Calculated properties

half-Heusler HfCoSb (F-43m), N_Sb, in the growth that favours it most by r²SCAN with HSE06 band edges (remark: further charges may be stable) → energy of defect formation with the Fermi level at the gap centre 6.14 eV
monoclinic Rb2TlCO3F (P2_1/m) by DFT-r2SCAN → conduction-band effective mass 0.88 m_0
monoclinic Sr2Ge3O8 (C2/m), vanadium-on-Ge substitution, site 4h at 0 0.26 0.5, in the growth that favours it most by r²SCAN with HSE06 band edges → energy of formation for net charge +1 with the electron chemical potential at the VBM -1.96 eV, energy of formation for net charge 0 with the electron chemical potential at the VBM 0.19 eV, energy of formation for net charge -1 with the electron chemical potential at the VBM 3.90 eV
cubic Cr4GeTe8 (F-43m), (1 1 1) surface plane, terminated by a half layer of Cr, with 3 Te beneath by r²SCAN+rVV10 → WF 4.90 eV
Fm-3m TmN(100) on P-4m2 HgCdTe2(001) [zincblende (100)] by r²SCAN+rVV10 with HSE06 band edges (remark: 4f levels left out) → valence band discontinuity ΔE_v (positive if higher in TmN) 0.59 eV, conduction band discontinuity ΔE_c (positive if higher in TmN) 1.10 eV
HgMg3S2Te2 (R3m) by DFT-PBEsol (remark: doubtful: the gap is so narrow that the bands may be inverted) → conduction-band effective mass 0.07 m_0
La6Cd3In (Pmm2) by DFT-PBEsol → volume per atom 30.1 Å³ per atom
hexagonal EuPt4B (P6/mmm) by DFT-r2SCAN → density of electronic states at ε_F 0.98 per eV per atom
Cs4AuAgAs2 (C2/m) by DFT-r2SCAN → conduction-band effective mass 0.41 m_0
PdPt5Cu2 (I4/mmm) by PET-OMat-S (machine-learned potential) → bulk modulus B_0 208 GPa
tetragonal YbVO4 (I4_1/amd), (1 1 0) surface plane, terminated by a half layer of O, with a half layer of YbV, a half layer of O and 2 O beneath by DFT-r2SCAN → average surface stress (f_xx + f_yy)/2 (positive in tension) 1.5 N/m
orthorhombic HfIr2 (Cmmm) by DFT-PBEsol → lowest zone-center optical phonon frequency (negative if imaginary) 83.62 cm⁻¹
hexagonal TbIr3B2 (P6/mmm) by DFT-r2SCAN → product of resistivity and electron mean free path along the least favourable axis 25.6 ×10⁻¹⁶ Ω m²
triclinic W7S30 (P1), (0 0 1) surface plane by HSE06, as a correction to r²SCAN+rVV10 → E_vac − E_VBM (HSE06) 5.86 eV
cubic La6Ni6P17 (I-43m) by DFT-r2SCAN → ΔE_f -1.04 eV/atom
monoclinic Pd6AuZn3 (P2_1/m) by DFT-r2SCAN → volume per atom 14.6 Å³ per atom
orthorhombic Mn2FeO3 (Ibam), (1 0 0) surface plane by DFT-r2SCAN → surface energy 0.79 J m⁻²
tetragonal Sr2BiAlO6 (I4/m) by r²SCAN shifted to the HSE06 gap → ordinary-ray index of refraction at a wavelength of 589 nm 2.15, index of refraction along c at a wavelength of 589 nm 2.13
orthorhombic Ag8TiSe6 (Pmn2_1) by DFT-HSE06 → calculated E_g^dir 1.31 eV, calculated band-gap energy (incl. SOC) 1.29 eV
NaBiCd2Cl8 (P2/m) by r²SCAN+rVV10 → m_h at 3° to the (100) plane normal 1.6 m_0, effective mass of holes at 3° to the c-axis 2.4 m_0, m*_h,b 2.7 m_0
monoclinic SmSnF7 (P2_1/c), at 600 K by DFT-r2SCAN → cutoff frequency for 50% of the phonon heat transport 38 cm⁻¹, cutoff frequency for 90% of the phonon heat transport 139 cm⁻¹
2H-NbS2 by r²SCAN+rVV10 → electron density-of-states effective mass 6.0 m_0, N_C (300 K) 3.7e+20 cm⁻³, energy separation to the next conduction band of the same spin 0.00 eV, effective mass (holes) 2.8 m_0, density of states effective mass of holes 5.0 m_0, valence band effective density of states N_v at room temperature 2.8e+20 cm⁻³
orthorhombic C4H11NO2S (Pmn2_1) by r²SCAN+rVV10 → m*_h,b 0.81 m_0, m_h* along a 3.2 m_0, hole effective mass along c 4.1 m_0
zinc-blende AlP by DFT-r2SCAN → static dielectric constant ε_0 9.5 [experiment: static permittivity = 9.8 (compilation)]
tetragonal Mg2B24C (P-4n2) by DFT-r2SCAN → Fröhlich α (electrons) 0.415, polaron binding energy E_pol (electron) 14 meV, electron-polaron mass m_pol 0.44 m_0, Fröhlich α (holes) 0.646, E_bind of the hole polaron 21 meV, polaronic hole mass 1.0 m_0
orthorhombic In4Te3 (Pnnm) by DFT-r2SCAN → bulk modulus B_0 25 GPa
cubic Cd4Al6MoO16 (I-43m) by DFT-r2SCAN → elastic stiffness constant C11 118 GPa, elastic stiffness constant C12 79.7 GPa, elastic stiffness constant C44 48.8 GPa
tetragonal BaSc2Bi2O (P4/mmm) by r²SCAN+rVV10 (remark: without scattering by electrons; metallic, and in good metals electrons carry most of the heat; the lattice part leaves out scattering by electrons, so may be too high) → κ_ph,a (300 K, r2SCAN BTE) 4.27 W/m-K, r2SCAN lattice thermal conductivity κ_L in the b direction at room temperature from the phonon Boltzmann equation 4.27 W/m-K, κ_ph ∥ c (300 K, BTE, r2SCAN) 1.78 W/m-K, κ_L (avg., isotopically pure, 300 K, r2SCAN-BTE) 3.45 W/m-K, κ_L along the highest-κ direction at room temperature (r2SCAN, BTE) 4.27 W/m-K
monoclinic BiScSe3 (P2_1/m), (1 0 -2) surface plane, Se-terminated, with BiSe, Sc and Se beneath, from the bulk band edges by DFT-HSE06 → surface electron affinity 4.31 eV
SrMoO3 (P-1) by DFT-HSE06 → high-frequency relative permittivity 8.55, RI 2.92, Δn 0.976, R (below E_g) 0.241, electronic part of the polarisability (α_el) 11.0 Å³ per formula unit
C12H16O6 (P-1) by r²SCAN+rVV10 → electron density-of-states effective mass 9.0 m_0, N_C (300 K) 6.8e+20 cm⁻³, CB1–CB2 separation 0.01 eV, effective mass (holes) 6.1 m_0, density of states effective mass of holes 8.3 m_0, valence band effective density of states N_v at room temperature 6e+20 cm⁻³
orthorhombic La2PdGa (Imma), H_i by DFT-r2SCAN → H–host binding energy for a single guest atom 0.82 eV, volume occupied by a single inserted H atom 1.9 Å^3, change in total cell magnetisation on addition of one hydrogen atom 0.00 μB